Computed values

compound; space group; system; measured; functional; remark; result
monoclinic OsCe3I3; P21/m, no. 11; -; -; r2SCAN+rVV10; -; "electron effective mass along b 0.54 m_0; me* at 13° from the (100) plane normal 7.8 m_0; effective electron mass at 13° to the c direction 8.9 m_0"
P-3m1 SrMg2N2(0001) on F-43m InSb(111)A; -; -; -; r2SCAN+rVV10 with HSE06 band edges; -; "VBO (film relative to the substrate) -0.65 eV; CBO (film relative to the substrate) 2.20 eV"
Ba2ZrPbO6; Fm-3m; -1% uniaxial strain along [111]; -; r²SCAN; -; "total energy per atom referenced to zero strain 0.951 meV per atom; σ (uniaxial, tension positive) -2.005 GPa"
ScPdAgAu; I-4m2; -; -; r²SCAN; -; "Re(ε) at 633 nm 2.7; imaginary part of the dielectric constant at a wavelength of 633 nm 17"
příbramite (CuSbSe2); Pnma; -; formation enthalpy = -0.255 eV per atom (at 298 K, by electromotive force measurements); optB86b-vdW; -; ΔHf -0.13 eV atom⁻¹
trigonal VHf4C3P2; P-3m1, no. 164; (10-13) surface; -; r²SCAN; -; surface energy per unit area 1.85 J/m^2
monoclinic zirconium(IV) oxide; P21/c, no. 14; complex of Si substituting for Zr and Ti substituting for Zr (Si_Zr–Ti_Zr); -; PBE0; "the host may rearrange around Si_Zr–Ti_Zr(+2); the host may rearrange around Si_Zr–Ti_Zr(+3)"; trap level Et − Ev (+2/+3) 0.69 eV
hexagonal Zr2Hf3Sc; P-62m, no. 189; -; -; Eliashberg theory (on r2SCAN's linear response, with PBEsol's spin-orbit correction); -; "Sommerfeld coefficient γ (r2SCAN, SOC-corrected where applicable) 9.98 mJ/(mol K²); r2SCAN superconducting critical temperature from the anisotropic Eliashberg equations with any spin–orbit coupling (SOC) correction applied 0.0 K; electron-phonon coupling constant λ 0.28; superconducting critical temperature Tc from the isotropic Eliashberg equations 0.0 K; product λ⟨ω²⟩ of EPC constant and mean square phonon frequency in r2SCAN, with any SOC correction 70 meV²; ω_log (r2SCAN, with any SOC correction) 13.9 meV"
hawleyite (cadmium monosulfide); -; temperature: 900, bands: hse06, carriers: holes, doping: 19; -; AMSET without the carriers' screening of phonons (r2SCAN's bands fitted to HSE06's, with spin-orbit coupling); -; "hole mobility at 900 K (AMSET) 5 cm²/(V s); μh (AMSET, 900 K, second-best axis) 5 cm²/(V s); polar optical phonon (POP) fraction of intrinsic hole scattering at 900 K 92 %; Fröhlich scattering rate for holes in the pristine material at 900 K 345.5 per ps; hole mobility at p = 10¹⁹ cm⁻³ and 900 K (AMSET) 5 cm²/(V s); hole conductivity σp from AMSET (10¹⁹ holes/cm³, 900 K) 8 S/cm"
triclinic Pd2Mn2Li8O11; P1, no. 1; -; -; r2SCAN+U; -; "fully spin-polarised energy range at the top of the valence band 0.15 eV; E_CBM(opposite spin) − E_CBM 0.69 eV"
orthorhombic beryllium silicon nitride; Pna21, no. 33; N vacancy (V_N), Wyckoff 4a (0.08, 0.62, 0.37), at the chemical potential limit that most favors the defect; -; r2SCAN with HSE06 band edges; -; formation energy E_f of the defect with charge -3 for a Fermi level at the top of the valence band 20.82 eV
hexagonal Ni6MgAs4; P-6m2, no. 187; -; -; AM05; doubtful: it includes the strain energy of another functional's geometry; ΔHf -0.29 eV atom⁻¹